Formation energy, by material and method

Na2UO4 (Pccn)
- calculated, DFT (r2SCAN): -2.78 eV/atom
- calculated, r2SCANh: -2.822 eV/atom
- lab: -1880 kJ/mol, or -2.79 eV per atom (formation enthalpy, at 298 K, by solution calorimetry)

chalcopyrite AgGaSe2 (I-42d)
- calculated, PBE0: -0.591 eV/atom
- calculated, DFT (r2SCAN): -0.542 eV/atom
- calculated, hybrid DFT (HSE06): -0.581 eV/atom
- lab: -239.4 kJ/mol, or -0.6203 eV/atom (formation enthalpy, 298 K, EMF)

gypsum (CaSO4·2H2O)
- calculated, r2SCAN+rVV10: -1.755 eV/atom
- calculated, r2SCAN+D3: -1.746 eV/atom
- calculated, DFT (r2SCAN): -1.715 eV/atom
- lab: -2021.1 kJ/mol for CaSO4(H2O)2, or -1.7456 eV/atom (formation enthalpy, 298.15 K)
- lab: -483.42 kcal/mol for CaSO4(H2O)2, or -1.7469 eV/atom (formation enthalpy, selenite, 298 K)
- lab: -484 kcal/mol for CaSO4(H2O)2, or -1.749 eV/atom (formation enthalpy, gypsum, 298 K)

SrPbO3 (Pnma)
- calculated, DFT (PBE): -1.708 eV/atom
- calculated, r2SCAN+rVV10: -1.906 eV/atom
- lab: -949.4 kJ/mol, or -1.968 eV/atom (formation enthalpy, powder, 298.15 K, isoperibol solution calorimetry in 6M HCl)

LaZn5 (P6/mmm)
- calculated, DFT (PBEsol): -0.309 eV/atom
- calculated, DFT (LDA): -0.311 eV/atom
- calculated, DFT (PBE): -0.313 eV/atom
- lab: -188.4 kJ/mol, or -0.3254 eV/atom (formation enthalpy, powder, 298 K, solution calorimetry in liquid tin)
- lab: -188 kJ/mol, or -0.325 eV per atom (formation enthalpy, at 298 K, by solution calorimetry in tin)

Np2O5 (P2/c)
- calculated, r2SCAN+U: -3.23 eV/atom
- lab: -2162.7 kJ/mol, or -3.2021 eV/atom (formation enthalpy, single crystal, 298.15 K)

cubic TiBr4
- calculated, DFT (PBE): -1.241 eV/atom
- calculated, PBE0: -1.369 eV/atom
- calculated, hybrid DFT (HSE06): -1.362 eV/atom
- lab: -648.5 kJ/mol, or -1.344 eV/atom (formation enthalpy, 298 K)
- lab: -616.7 kJ/mol, or -1.278 eV/atom (formation enthalpy, 298 K)
- lab: -618 kJ/mol, or -1.28 eV/atom (formation enthalpy, 298.15 K)

KBF4 (Pnma)
- calculated, DFT (r2SCAN): -3.229 eV/atom
- lab: -1882 kJ/mol, or -3.251 eV/atom (formation enthalpy, 298 K)
- lab: -1884.1 kJ/mol, or -3.2546 eV/atom (formation enthalpy, orthorhombic, 298 K)
- lab: -1887 kJ/mol, or -3.26 eV/atom (formation enthalpy, single crystal, 298 K, reaction calorimetry)
- lab: -451.6 kcal/mol, or -3.264 eV/atom (formation enthalpy, 298 K, solution calorimetry)

BiSBr (Pnma)
- calculated, DFT (r2SCAN): -0.639 eV/atom
- calculated, HSE06+D3: -0.619 eV/atom
- calculated, DFT (PBE): -0.554 eV/atom
- lab: -168 kJ/mol, or -0.581 eV per atom (formation enthalpy, at 298 K, from decomposition pressures)

chalcopyrite ZnSnP2 (I-42d)
- calculated, DFT (PBEsol): -0.19 eV/atom
- calculated, DFT (PBE): -0.204 eV/atom
- calculated, hybrid DFT (HSE06): -0.263 eV/atom
- lab: -86.6 kJ/mol, or -0.224 eV/atom (formation enthalpy)

SrCrO4 (P21/c)
- calculated, PBE0: -2.224 eV/atom
- calculated, hybrid DFT (HSE06): -2.214 eV/atom
- calculated, DFT (LDA): -2.683 eV/atom
- lab: -1435 kJ/mol, or -2.479 eV/atom (formation enthalpy, monoclinic)

YIr (Pm-3m)
- calculated, DFT (LDA): -0.787 eV/atom
- lab: -132 kJ/mol, or -0.683 eV/atom (formation enthalpy, powder, direct synthesis calorimetry at 1473 K)

Fe3C (Pnma)
- calculated, MACE-MPA-0 (machine-learned potential): 0.023 eV/atom
- calculated, DFT (PBEsol): -0.033 eV/atom
- lab: 25.1 kJ/mol, or 0.065 eV/atom (formation enthalpy, 298 K)
- lab: 5.98 kcal/mol, or 0.0648 eV/atom (formation enthalpy, orthorhombic, 298 K)
- lab: 21 kJ/mol, or 0.0544 eV/atom (formation enthalpy, 298 K)
- lab: 24.94 kJ/mol, or 0.06462 eV/atom (formation enthalpy, cementite, 298 K)

AlBr3 (P21/c)
- calculated, DFT (r2SCAN): -1.256 eV/atom
- calculated, optB88-vdW: -1.132 eV/atom
- calculated, vdW-DF3-opt2: -1.076 eV/atom
- lab: -511.3 kJ/mol, or -1.325 eV/atom (formation enthalpy, monoclinic, 298 K)

Ce2W3O12 (C2/c)
- calculated, r2SCAN+U: -2.792 eV/atom
- calculated, hybrid DFT (HSE06): -2.69 eV/atom
- lab: -4694 kJ/mol, or -2.862 eV/atom (formation enthalpy)

ThIr2 (Fd-3m)
- calculated, DFT (r2SCAN): -0.864 eV/atom
- calculated, DFT (LDA): -0.818 eV/atom
- calculated, DFT (PBEsol): -0.796 eV/atom
- lab: -234 kJ/mol, or -0.808 eV per atom (formation enthalpy, by high-temperature direct synthesis calorimetry)
- lab: -234 kJ/mol, or -0.8084 eV/atom (formation enthalpy, high-temperature direct synthesis calorimetry)